At the r2SCAN+rVV10 level, BiCdTe2Br [C2/m, #12] shows a volume per atom of 32.1 Å3/atom.

At the HSE06 level, Al2SbP [P-4m2, #115] (remark: doubtful: it includes the strain energy of another functional's geometry) shows a ΔE_mix vs. F-43m AlP and F-43m AlSb of 83.90 meV per atom.

According to PBE+D3(BJ), InPS2Te2 [C2, #5] (remark: doubtful: the gap is so narrow that the bands may be inverted) has a m_h* (harmonic average over directions) of 0.626 m_e.

In experiments on CsCl (Fm-3m), the density is 3.23 g/cm³ (halite type, high-temperature phase) and a = 6.94 Å (β, NaCl type). At the PBEsol level, rock salt CsCl shows a calculated density of 3.402 g/cm^3, a nearest-neighbor distance averaged over all atoms of 3.451 Å, an a-axis length of 6.901 Å and a mean Cl-site bond distance (CN = 6) of 3.451 Å.

According to PBE, NbTi2C3 (niobium titanium carbide) [P-3m1, #164] has an electronic density of states near the Fermi level (within about 0.2 eV) of 0.276 states/eV per atom.

At the PBEsol level, ScInN2 [P4/mmm] shows a ΔE_f of -0.91 eV/atom.

At the r2SCAN+rVV10 level, Cd3AsI3 [Pmm2, #25] shows a ΔE_f of -0.50 eV/atom.

At the PBEsol level, Ca2BeGe2O7 [P-421m, #113] shows a ΔE_f of -2.46 eV/atom.

According to PBE+D3(BJ), SrCd3O4 (strontium cadmium oxide) [Pm-3m, #221] has a ΔE_f of -1.50 eV/atom.

According to r2SCAN, GdTa2Ge2 [I4/mmm] has a modulus of elasticity in shear of 59 GPa and a modulus of elasticity of 154 GPa.

At the PET-OMat-S (machine-learned potential) level, NiCuAl intermetallic [P3m1, #156] shows a volume per atom of 12.4 Å3/atom.

According to r2SCAN, LiBeSb (lithium beryllium antimonide) [F-43m, #216] has a calculated density of 4.17 g/cm^3, a decomposition energy (negative if stable) of 101 meV per atom and an E_coh per atom of 2.88 eV/atom.

Experimentally, TeI (C2/m) has a density of 5.57 g/cm³ (β, single crystal, observed density, direct density measurement). At the r2SCAN+rVV10 level, beta-TeI [C2/m] shows a calculated density of 5.46 g/cm^3, a decomposition energy (negative if stable) of -1 meV per atom and an E_coh per atom of 2.07 eV/atom.

At the PBE level, RbNa2CoO4 (rubidium sodium cobalt oxide) [I-42m, #121] shows a volume per atom of 16.1 Å3/atom.

At the r2SCAN with spin-orbit coupling level, defect chalcopyrite HgIn2Se4 shows a CB-edge spin splitting Δ_c from r2SCAN of 0.000 meV, a VBM spin splitting (r2SCAN) of 0.000 meV, an energy separation between the valence-band maximum and the split-off band in r2SCAN of 0.354 eV, a r2SCAN k-linear spin-splitting coefficient at the CBM of 0.04 eV Å and a linear spin-splitting coefficient at the valence band maximum (r2SCAN) of 0.04 eV Å.

In the lab, BN (P63/mmc) at ambient pressure shows an optical gap of 5.96 eV (deep-UV photoluminescence). According to HSE06, BN [Fmm2, #42] (P = 1 GPa) has a theoretical energy gap of 4.45 eV.